Computed values

formula & symmetry & experiment & theory & remark & bulk modulus K [GPa] \\
\hline
Mg$_2$ZnSnO$_4$ & C2/m & - & MACE-MPA-0 (machine-learned potential) & - & 62 \\
SrAu$_3$Ga$_4$ & P4/mmm & - & r²SCAN & - & 79 \\
CsMn$_4$Cl$_9$ & I4$_1$/a & - & r2SCAN+U+rVV10 & - & 23 \\
LiV$_3$Mo$_6$N$_{12}$ & P2$_1$/c & - & PBEsol & - & 267 \\
EuBi$_2$ & I4$_1$/amd & - & r2SCAN+rVV10 & - & 44 \\
CsVP$_2$O$_7$ & P2$_1$/c & - & r2SCAN+U & - & 63 \\
Sc$_2$IrTe$_6$ & P$\bar{3}$m1 & - & r2SCAN+rVV10 & - & 38 \\
Zr3In & Pm-3n & - & r²SCAN & - & 101 \\
VMoAs$_4$ & Cm & - & r²SCAN & - & 135 \\
Li$_2$Ba$_2$O$_3$ & I4/mmm & - & r²SCAN & - & 40 \\
BaPt & P6$_3$/mmc & - & PET-OMat-S (machine-learned potential) & - & 43 \\
CaMg2Ga2N4 & Cm & - & r²SCAN & - & 130 \\
CuPdAg$_4$ & Pmmm & - & EAM (force field) & - & 119 \\
Bi$_2$SeS$_2$ & R$\bar{3}$m & - & r2SCAN+D4 & - & 32 \\
Cu$_2$PS$_4$ & I$\bar{4}$2m & - & HSE06 & doubtful: it relaxed to a cell whose proportions differ from the given one's by over 8% & 46 \\
InTaO4 & Pnc2 & InTaO4 (wolframite, P2/c): bulk modulus = 179 GPa & r²SCAN & - & 182 \\
C$_{12}$H$_{10}$N$_2$O$_5$Pb & Cc & - & r2SCAN+rVV10 & - & 20 \\
Zr2CuAuGa2 & P3m1 & - & r²SCAN & - & 134 \\
La$_2$Ir$_4$GeP$_3$ & P$\bar{4}$m2 & - & r²SCAN & - & 182 \\
CdSiPBi & I2$_1$2$_1$2$_1$ & - & PBEsol & - & 55 \\
Cs$_2$Au$_4$Cd$_5$ & Fmmm & - & r²SCAN & - & 32 \\
Y$_2$MoTe$_3$O$_{12}$ & Pnma & - & r2SCAN+rVV10 & - & 66 \\
CsSF$_5$ & P2$_1$/m & - & r²SCAN & - & 12 \\
cubic scandium fluoride & - & bulk modulus = 60 GPa (powder, high-pressure diffraction in silicone oil) & LDA & - & 107 \\
AgSn$_3$ & Pmmm & - & r²SCAN & - & 58 \\
La$_2$Zn$_3$Ga$_5$ & P$\bar{4}$m2 & - & r²SCAN & - & 77 \\
Y2AgIn & Fm-3m & - & r²SCAN & - & 68 \\
SrIr$_2$Si$_2$ & I4/mmm & - & r²SCAN & - & 115 \\
CoIr5Al6 & Cmmm & - & r²SCAN & - & 235 \\
SrRhGa3 & P63/mmc & - & r²SCAN & - & 75 \\
C$_{11}$H$_{12}$AgBrN$_2$ & P$\bar{1}$ & - & r2SCAN+rVV10 & - & 14 \\
Ta$_2$RuSi$_2$ & C2/m & - & SevenNet-l3i5 (machine-learned potential) & - & 213 \\